formula	space group	functional	result	experiment
rock-salt praseodymium phosphide	-	r2SCAN+rVV10	bulk modulus 82 GPa	bulk modulus = 74 GPa (powder, high-pressure synchrotron X-ray diffraction)
CuInTe2	I-42d	r2SCAN0	volume 30.1 Å³ per atom	volume = 29.33 Å³/atom (diffraction)